Formula	Space group	System	Method	Remark	Result	experiment
GaSCl	Pmn2₁	at a temperature of 600 K	r2SCAN+rVV10	-	cubic anharmonic force as a percentage of the harmonic force at classical thermal displacements 25; percent 4-phonon contribution to τ⁻¹ of heat-carrying phonons 34; wave-like tunneling share of κ_L in percent 8	-
Ni2Ga2Al	P-3m1	-	r²SCAN	-	ω_p 5.6 eV; root mean square electron velocity on the Fermi surface 0.80 ×10⁶ m/s; DOS at E_F summed over both spin channels 0.25 per eV per atom; electron-phonon coupling strength 0.17; λ_tr 0.17; phonon energy ħω where cumulative λ_tr(ω) reaches λ_tr/2 22 meV	-
Ru₂VO₆ (ruthenium vanadium oxide)	P2₁/c	-	r2SCAN+U	the magnetic order is undecided	largest local moment 0.88 μB; saturation magnetic polarisation J_s 0.12 T; magnitude of the spin polarization at the Fermi level 5 %; E(lowest non-FM order) − E(FM) -36 meV per magnetic atom	-
Zr₂TiNi₄As₄ (zirconium titanium nickel arsenide)	Pm	-	r²SCAN	-	second-order elastic constant C44 85.5 GPa; second-order elastic constant C55 65.1 GPa; second-order elastic constant C66 76.8 GPa; second-order elastic constant C15 -8.0 GPa; second-order elastic constant C25 0.7 GPa; second-order elastic constant C35 -8.8 GPa	-
alumotantite (aluminium tantalate)	-	-	r²SCAN	without LO-TO splitting	maximum zone-center phonon frequency (no LO-TO splitting) 870 1/cm	-
La₃GaO (lanthanum gallium oxide)	C2/m	-	r2SCAN+rVV10	-	magnetization M 0.00 Bohr magnetons per atom	-
Sr2SeCl2	R-3m	-	r2SCAN+rVV10	-	valence-band separation E_v1 − E_v2 0.00 eV	-
C15 HfMo₂	-	-	r²SCAN	-	mean on-site interatomic force constant (IFC) for Hf 158 N/m; mean on-site interatomic force constant (IFC) for Mo 224 N/m	-
Er2Ge2O7	P41212	Al on Ge's site	r2SCAN with HSE06 band edges	further charges may be stable	emission bandwidth at 300 K for electron capture by a center of charge 0 0.72 eV	-
NiIrF₆ (nickel iridium fluoride)	P3̄1c	-	r2SCAN+U	-	saturation magnetic polarisation J_s 0.37 T	-
Fm3̄m NaBr(100) on Amm2 BaTiO₃(100)	-	-	r2SCAN+rVV10 with HSE06 band edges	-	ΔE_v (NaBr relative to BaTiO₃) 1.10 eV; ΔE_c (NaBr relative to BaTiO₃) 2.92 eV	-
CoAl(110) on WC-ended W2C(110) (ζ-Fe2N structure)	-	-	r2SCAN+rVV10	-	ideal work of separation (W_sep) 3.83 J m⁻²; work of adhesion (capped at twice the metal surface energy) 3.83 J m⁻²; wetting angle θ 64.3 deg; equilibrium interface separation d_eq 1.52 Å	-
Li4Ca2MgSi2N6	C2/m	holes	r2SCAN + SOC	-	Seebeck coefficient S at T = 300 K and doping concentration 1e+18 cm⁻³ 682 μV K⁻¹; Seebeck coefficient S at T = 300 K and doping concentration 1e+19 cm⁻³ 484 μV K⁻¹; Seebeck coefficient S at T = 300 K and doping concentration 1e+20 cm⁻³ 292 μV K⁻¹; Seebeck coefficient S at T = 300 K and doping concentration 1e+21 cm⁻³ 126 μV K⁻¹	-
Y-Mg-Ir-Zn compound Y₃MgIr₃Zn₂	Amm2	-	r²SCAN	-	unscreened plasma frequency 3.47 eV; Fermi velocity v_F (rms) 4.47 ×10⁵ m/s; ρλ 20.2 ×10⁻¹⁶ Ω m²; lowest Drude plasma frequency 3.30 eV; ω_p,max 3.58 eV; ρ × λ (best axis) 17.3 ×10⁻¹⁶ Ω m²	-
In₂(HPO₃)₃ (indium phosphite)	P6₃/m	-	r²SCAN	-	volume 13.6 Å^3/atom	volume = 13.34 Å³/atom (293 K, diffraction)
Cs₂Sb (cesium antimonide)	Pnma	-	r2SCAN+rVV10	-	electron effective mass m_e* along the b direction 0.37 m_0; electron mass parallel to the c-axis 0.41 m_0; conduction-band effective mass along a 0.84 m_0	-